{"formula": "Na₂Ag₂US₄", "sg": "No. 12", "xc": "r²SCAN", "band centre from the valence band top (filled shells, S 3p) [eV]": -3.24}
{"formula": "amorphous AlN", "case": "Ni on Al's site, mean over sites", "xc": "HSE06", "remark": "this method missed its lab check in oxides; a learned potential made the glass; often inside a band", "vertical level above valence band (charge -1 to -2) [eV]": 3.99, "vertical level below conduction band (charge -1 to -2) [eV]": -0.47}
{"formula": "SrZr(BO₃)₂", "sg": "No. 148", "xc": "r²SCAN", "elastic constant (C15) [GPa]": -13.9}
{"formula": "Zr2Mn3Ga", "sg": "P63/mmc", "xc": "r²SCAN", "largest spin moment within a sphere [μB]": 3.47, "best other order less best altermagnet [meV per magnetic atom]": -104}
{"formula": "La₂MgPd₃Zn₄", "sg": "No. 115", "xc": "r²SCAN", "colour CIELAB (L*)": 81, "colour CIELAB (a*)": 2, "colour CIELAB (b*)": 9, "colour CIELAB (C*)": 10}
{"formula": "CaHfRh₄Si₄", "sg": "No. 123", "xc": "r²SCAN", "states at the Fermi level per eV per atom of its element (Ca 3d)": 0.10, "states at the Fermi level per eV per atom of its element (Hf 5d)": 0.56, "states at the Fermi level per eV per atom of its element (Rh 4d)": 0.18, "states at the Fermi level per eV per atom of its element (Si 3p)": 0.10}
{"formula": "Lu₃C", "sg": "No. 71", "case": "in the Y₃C lattice", "xc": "HSE06", "remark": "without LO-TO splitting", "highest zone-center phonon frequency [cm-1]": 384}
{"formula": "C₁₆H₂₂N₈O", "sg": "No. 5", "xc": "r2SCAN+rVV10", "energy above hull [meV/atom]": 156, "cohesive energy [eV/atom]": 4.72, "density [g/cm³]": 1.33}
{"formula": "Ba₂SrZn₃O₆", "sg": "No. 5", "xc": "vdW-DF-cx", "volume [Å³/atom]": 16}
{"formula": "Al₁₆O₂₃", "sg": "No. 1", "xc": "r²SCAN", "shear modulus [GPa]": 109, "Young's modulus [GPa]": 276}
{"formula": "NbVP", "sg": "No. 189", "xc": "r²SCAN", "reflectance (450 nm) [%]": 59, "reflectance (550 nm) [%]": 64, "reflectance (633 nm) [%]": 62, "reflectance (650 nm) [%]": 63}
{"formula": "Eu₃AlVS₇", "sg": "No. 173", "xc": "r²SCAN", "mean Bader basin volume (Eu) [Å³]": 18.6, "mean Bader basin volume (Al) [Å³]": 4.9, "mean Bader basin volume (V) [Å³]": 9.5, "mean Bader basin volume (S) [Å³]": 28.4}
{"formula": "Ti₃V", "sg": "No. 63", "xc": "HSE06", "formation energy [eV/atom]": 0.1}
{"formula": "BaCaZnF₆", "sg": "No. 74", "xc": "r²SCAN", "remark": "has imaginary modes", "most imaginary phonon frequency [cm-1]": -56, "highest phonon frequency [cm-1]": 514}
{"formula": "Sc₂InN₃", "sg": "No. 164", "case": "-3.6% (0001) biaxial strain", "xc": "r²SCAN", "computed band gap [eV]": 1.1}
{"formula": "Fr₂PuO₅", "sg": "No. 123", "xc": "r2SCAN+U", "resistivity times mean free path along worst axis [×10⁻¹⁶ Ω m²]": 764}
{"formula": "Cs₂UO₂(NO₃)₄", "sg": "No. 14", "xc": "r²SCAN", "electronic permittivity by r2SCAN": 2.70}
{"formula": "rock-salt InN", "case": "1 GPa", "xc": "vdW-DF3-opt2", "volume [Å³/atom]": 13, "lab value": "InN (P63mc) at ambient pressure: volume = 15.39 Å³/atom (diffraction)"}
{"formula": "SrMg2InSn", "sg": "I4mm", "xc": "r²SCAN", "unscreened plasma energy of free electrons [eV]": 4.01, "least unscreened plasma energy over polarisations [eV]": 2.72, "lowest plasmon [eV]": 11.38, "plasmonic quality −ε1/ε2 at 633 nm": 0.04, "sunlight absorbed by an opaque piece [%]": 47, "daylight through a 10 nm film [%]": 24}
{"formula": "Y5ScSb6", "sg": "C2/m", "xc": "r2SCAN+rVV10", "bulk modulus [GPa]": 66}
{"formula": "tetragonal CsO₂", "xc": "r2SCAN0", "formation energy [eV/atom]": -0.9, "lab value": "formation enthalpy = -286.2 kJ/mol (single crystal, 298 K)"}
{"formula": "Cu2ZnSiS4", "sg": "Pc", "xc": "r²SCAN", "remark": "signs depend on the cell's orientation", "Pockels coefficient (r62) [pm/V]": -0.49, "Pockels coefficient (r53) [pm/V]": -0.33, "Pockels coefficient (r31) [pm/V]": -0.31, "Pockels coefficient (r33) [pm/V]": -0.22}
{"formula": "RbAgCrTe₃", "sg": "No. 11", "xc": "r2SCAN+rVV10", "net magnetic moment [μB/atom]": 0.5}
{"formula": "Sn₆STe₅", "sg": "No. 164", "case": "3 GPa", "xc": "SG4", "lowest optical phonon at the zone centre (negative if imaginary) [cm⁻¹]": 39.26}
{"formula": "PdAuAgSn", "sg": "No. 119", "xc": "LDA", "computed band gap [eV]": 0.0}
{"formula": "C₃₀H₃₀O₆S₂", "sg": "No. 5", "xc": "r2SCAN+rVV10 shifted to the HSE06 gap", "onset of direct absorption at 1 per μm [eV]": 4.50, "computed onset above band gap [eV]": 0.04, "onset of direct absorption at 10 per μm [eV]": 4.64, "direct absorption at 589 nm [per μm]": 0.00, "efficiency of an ideal solar cell 0.5 μm thick by direct absorption [%]": 0.0}
{"formula": "Sc₃RuB₇", "sg": "No. 63", "xc": "r²SCAN", "resistivity times mean free path along worst axis [×10⁻¹⁶ Ω m²]": 42.9}
{"formula": "Cr₃MnPt₁₂", "sg": "No. 123", "xc": "r²SCAN", "nearest neighbours (Cr–Pt) [Å]": 2.75, "nearest neighbours (Pt–Pt) [Å]": 2.75, "nearest neighbours (Mn–Pt) [Å]": 2.76}
{"formula": "LiH₂C₅O₄", "sg": "No. 2", "case": "temperature: 300 K", "xc": "r²SCAN", "median speed (heat carriers) [km/s]": 2.5}
{"formula": "KGeO(PO4)", "sg": "Pna21", "case": "O vacancy, site 4a at 0.23 0.55 0.69", "xc": "HSE06", "transition level above valence band (+2/0) [eV]": 3.13, "transition level below conduction band (+2/0) [eV]": 2.51, "transition level above valence band (0/-1) [eV]": 4.37, "transition level below conduction band (0/-1) [eV]": 1.27, "transition level above valence band (-1/-2) [eV]": 4.52, "transition level below conduction band (-1/-2) [eV]": 1.12}
{"formula": "BeAl₂S₄", "sg": "No. 227", "xc": "HSE06", "computed least direct gap [eV]": 3.22}
{"formula": "hexagonal TaB₂", "xc": "PBEsol", "volume [Å³/atom]": 9, "lab value": "volume = 8.93 Å³/atom (diffraction)"}